{"formula": "Rh2Pt intermetallic", "sg": "#139", "case": "(100)-oriented surface, d_slab = 4.1 Å", "xc": "HSE06", "calculated band gap E_g [eV]": 0.00}
{"formula": "strontium lanthanum hafnium oxide (SrLa2HfO6)", "sg": "#148", "xc": "LAK", "calculated band gap E_g [eV]": 4.58}
{"formula": "molybdenum sulfide selenide", "sg": "#164", "lab value": "MoSeS (P3m1): optical gap = 1.68 eV (film, 1 layer, photoluminescence)", "xc": "HSE06", "calculated band gap E_g [eV]": 1.26}
{"formula": "ilmenite-type calcium stannate", "case": "+1.5% [0001]/[1-100] shear strain", "lab value": "unstrained CaSnO3 (R-3): band gap = 4.4 eV (powder, optical absorption)", "xc": "HSE06", "calculated band gap E_g [eV]": 4.81}
{"formula": "3R-WS2", "sg": "R3m", "case": "+3.6% uniaxial strain along [11-20], other dimensions held", "lab value": "unstrained WS2 (3R, R3m): optical gap = 2.07 eV", "xc": "GFN1-xTB (tight binding)", "remark": "doubtful: it relaxed to a cell whose proportions differ from the given one's by over 8%", "calculated band gap E_g [eV]": 1.42}
{"formula": "barium copper tin sulfide (BaCuSn2S4)", "sg": "#63", "xc": "HSE06", "calculated band gap E_g [eV]": 0.00}
{"formula": "Sr3WP4", "sg": "R3m", "xc": "r2SCAN", "calculated band gap E_g [eV]": 0.97}
{"formula": "Ti2CoAl3 intermetallic", "sg": "#194", "xc": "r2SCAN", "calculated band gap E_g [eV]": 0.00}
{"formula": "Cs2SrH2F2", "sg": "#139", "xc": "HSE06", "calculated band gap E_g [eV]": 4.65}
{"formula": "copper iron sulfide (CuFe2S3)", "sg": "#62", "case": "(010)-oriented surface, d_slab = 9.6 Å", "xc": "HISS", "remark": "doubtful", "calculated band gap E_g [eV]": 1.31}
{"formula": "copper molybdenum selenide (Cu2MoSe4)", "sg": "#39", "xc": "HSE06", "calculated band gap E_g [eV]": 0.00}
{"formula": "iron diboride", "sg": "#59", "case": "fixed RuB2 cell", "xc": "SG4", "calculated band gap E_g [eV]": 0.00}